| Compound | Space group | System | Functional | Remark | Result | experiment |
|---|---|---|---|---|---|---|
| orthorhombic YGe₃(021) deposited on 3C-Ag(111), fit 3 | - | - | r2SCAN+rVV10 | - | W_sep 1.68 J/m2; minimum atom–atom distance between film and substrate 2.54 Å; contact potential difference Φ(YGe₃) − Φ(Ag) 0.0545 eV | - |
| lithium thiogallate (LiGaS₂) | I4̄2d, tetragonal | - | r²SCAN | - | volume 20.2 Å^3/atom | LiGaS2 (Pna21): volume = 19.90 Å³/atom (diffraction) |
| Cu2 Ir2 Pd1 | C2/m, monoclinic | - | HSE | - | volume 13.5 Å^3/atom | - |
| Sc2CoGaSe | P4/nmm | - | r²SCAN | - | elastic constant C11 153 GPa; elastic constant C12 52.4 GPa; elastic constant C13 47.7 GPa; elastic constant C33 193 GPa; elastic constant C44 44.5 GPa; elastic constant C66 86.3 GPa | - |
| rutile (titanium dioxide) | - | Mg_Ti-Mg_Ti complex | HSE | sensitive to the host's soft mode; Mg_Ti–Mg_Ti(-4) may not be converged | total magnetic moment in charge state -4 0 μB | - |
| Cu1 La2 Mn1 O6 | C2/m, monoclinic | - | r2SCAN+U | - | net spin moment 0.00 μB/atom | - |
| Ge1 Sn1 Te1 | P4/nmm, tetragonal | - | AM05 | - | calculated VBM–CBM gap 0.00 eV | - |
| Ga2 O4 Pb1(100) surface | Ama2, orthorhombic | - | r²SCAN | - | valence band maximum below the vacuum level 6.53 eV | - |
| kesterite-type Cu₂ZnGeTe₄ | - | point defect Zn_Cu, under growth conditions most conducive to the defect, on the 2a site at (0, 0, 0) | r2SCAN+rVV10 with HSE06 band edges | further charges may be stable | defect formation energy ΔH_D,q (q = +1, E_F = E_V) 0.14 eV | - |
| bixbyite yttrium oxide | - | F_O-Si_Y complex | HSE | some electrons of Si_Y(-2) may be the host's own | association energy (E_F at the CBM, energy released on pairing) 0.71 eV | - |
| Ba2 Mn3 O8 | C2/m, monoclinic | - | HSE | - | size of the largest magnetic moment inside any manganese atomic sphere 2.65 μB | - |
| NaLaMgTeO6 | P21/m | - | r²SCAN | - | absolute value of the nuclear quadrupole coupling constant of lanthanum 40.8 MHz; highest-frequency La NQR line 8.74 MHz; zz component of the Mg electric-field-gradient tensor in its principal axis system -0.198 ×10²¹ V/m²; EFG asymmetry (Mg) 0.67; absolute value of the nuclear quadrupole coupling constant of magnesium 0.955 MHz; highest-frequency Mg NQR line 0.267 MHz | - |
| F2 O5 Ra3 Sc2 | I4/mmm, tetragonal | - | r²SCAN | - | non-SOC r2SCAN band gap 3.99 eV | - |
| Ti1 Zn16 | Cmcm, orthorhombic | - | r²SCAN | - | unscreened plasma frequency 3.67 eV; Fermi-surface rms average of v_F 5.53 ×10⁵ m/s; resistivity–mean free path product (ρλ) 21.5 ×10⁻¹⁶ Ω m²; minimum plasma frequency 3.17 eV; largest intraband plasma frequency 4.05 eV; ρ × λ (best axis) 17.6 ×10⁻¹⁶ Ω m² | - |
| Al2Si2O5(OH)4 | Cc | - | r2SCAN+rVV10 shifted to the HSE06 gap | - | long-wavelength refractive index 1.55; ion-clamped dielectric constant 2.40; n at 589 nm 1.56; optical anisotropy Δn in the long-wavelength limit 0.021; birefringence value (Δn) at λ = 589 nm 0.021; Abbe number V_d 90 | refractive index = 1.562 (dickite, at 589 nm, mean index, oriented aggregate), size of the birefringence = 0.006 (nacrite) |
| L12 NbRh₃(100) deposited on tetragonal Cu₂ZnSnSe₄(100) | - | - | r2SCAN+rVV10 | this method failed a lab check: work of separation | W_sep 2.70 J/m2 | - |
| ordered InP₀.₆As₀.₄ | Cm, monoclinic | 2 GPa | B3LYP | - | calculated E_g (direct) 1.343 eV | InP0.6As0.4 (alloy, F-43m): band gap = 0.93 eV (film, 4 K, photoluminescence) |
| CsRbZnSn | P21/m | - | r²SCAN | - | zz component of the Sn electric-field-gradient tensor in its principal axis system -1.90 ×10²¹ V/m²; EFG asymmetry (Sn) 0.88 | - |
| ordered In₀.₅Ga₀.₂₅Al₀.₂₅S | I4̄, tetragonal | - | r2SCAN+rVV10 | - | energy above the convex hull 147 meV/atom; E_coh 3.77 eV/atom; ρ 3.92 g/cc | - |
| Hf2ON2 | Cc | - | r²SCAN | - | E_coh (SOC) 7.29 eV/atom | - |
| C₆H₄BrNO | P2₁, monoclinic | 1 GPa | HSE06+D3(BJ) | - | calculated VBM–CBM gap 2.15 eV | - |
| As1 Bi1 Fe1 O5 | P1̄, triclinic | - | r2SCAN+U | - | ΔE_f -1.54 eV/atom | - |
| ScCoAs | P21/m | - | r²SCAN | - | volume 15.1 Å^3/atom | - |
| perovskite sodium nickel fluoride(010) surface | - | NaF termination above F, from the bulk band edges | r2SCAN+U | - | CBM depth below vacuum 1.49 eV | - |